Calculated properties

Task: estimate the HSEsol result for MgCdSiS4 (I-4).
Answer: cell volume per atom 22.2 A^3/atom

Task: estimate the SevenNet-0 (machine-learned potential) result for Fe2 O3 (R-3c).
Answer: cell volume per atom 10.7 A^3/atom
Experimentally, it has a volume of 10.04 Å³/atom (diffraction).

Task: estimate the DFT (PBEsol) result for Zr2TaWN2 (P4mm).
Answer: cell volume per atom 14.4 A^3/atom

Q: What does DFT (PBE) give for In2 S3 (Pmmn)?
A: The cell volume per atom is 30.3 A^3/atom.
When In2 S3 (R-3c) is measured, the volume is 21.83 Å³/atom (diffraction).

Task: estimate the DFT (PBEsol) result for rock-salt SrS (Fm-3m).
Answer: cell volume per atom 26.7 A^3/atom
Experimentally, it has a volume of 27.14 Å³/atom (diffraction).

Task: estimate the HSE06 hybrid DFT result for F6 Hg1 Pt1 (R-3m).
Answer: cell volume per atom 17.1 A^3/atom

Task: estimate the r2SCAN+rVV10 result for B1 Bi1 F6 (P-1).
Answer: cell volume per atom 14.5 A^3/atom

Q: What does DFT-LDA give for Mg1 O4 S1 (I-4)?
A: The cell volume per atom is 16.5 A^3/atom.
Measurements on Mg1 O4 S1 (Pnma) find a volume of 11.35 Å³/atom (diffraction).